Simulation summary

CaIr2SiGe (I4mm), (100)-plane biaxial strain: -1% by r2SCAN => atomic volume 17.0 A^3/atom
La2Al3Ge4 (Cmce) by r2SCAN => atomic volume 20.8 A^3/atom
Sc4Ni3Pd (R-3m) by r2SCAN => atomic volume 16.2 A^3/atom
Bi2S2ICl (P3m1) by PET-MAD-S 1.6+D3(BJ) (machine-learned potential) => atomic volume 30.2 A^3/atom
delta-Pd2Al3 by LDA => atomic volume 15.4 A^3/atom
Mn4O7F (Pc) by r²SCAN+U => atomic volume 9.6 A^3/atom
C8H6O4 (P-1), at a pressure of 2 GPa by rVV10 => atomic volume 8.5 A^3/atom [observed: C8H6O4 (P-1) at ambient pressure: volume 9.85 Å³/atom (298 K, diffraction)]
Cd2SeS (P3m1), 3 + 3 superlattice by PBEsol => atomic volume 26.4 A^3/atom
NbRuMo4 (Cmm2) by PET-OMAD-S (machine-learned potential) => atomic volume 15.4 A^3/atom
Mn2CoGe (P4/mmm), -3% biaxial strain in the (001) plane by HSE06 (remark: doubtful: it relaxed to a cell whose proportions differ from the given one's by over 8%) => atomic volume 14.4 A^3/atom
chalcopyrite CdSiAs2 (I-42d) by r2SCAN => atomic volume 23.9 A^3/atom
CuFeIn2O5 (P-6m2) by r²SCAN+U => atomic volume 12.7 A^3/atom
SnTiO3 (P21/m) by SevenNet-l3i5 (machine-learned potential) => atomic volume 15.3 A^3/atom
Na2LiBN2 (C2/m) by r2SCAN => atomic volume 11.8 A^3/atom
Y2Pd4ZnGe3 (P-4m2) by r2SCAN => atomic volume 18.1 A^3/atom
KUO3I (P21/m) by r2SCAN => atomic volume 22.9 A^3/atom
Rb2AcYTe3S (Pm) by PET-MAD-S 1.6 (machine-learned potential) => atomic volume 37.7 A^3/atom
Mg2ZrN2 (P-3m1) by SG4 => atomic volume 13.5 A^3/atom
LaZnSbS (R-3m) by MACE-MPA-0 (machine-learned potential) => atomic volume 26.9 A^3/atom
Au7Zn2Al (P3m1) by r2SCAN => atomic volume 17.8 A^3/atom
Zr2PdCu (Amm2) by r2SCAN => atomic volume 18.3 A^3/atom
CoPd5Cu6 (Immm) by r2SCAN => atomic volume 13.0 A^3/atom
NaNbTe2 (P63/mmc) by r²SCAN+rVV10 => atomic volume 25.1 A^3/atom
CoAsO4 (P2/m) by vdW-DF2 => atomic volume 11.5 A^3/atom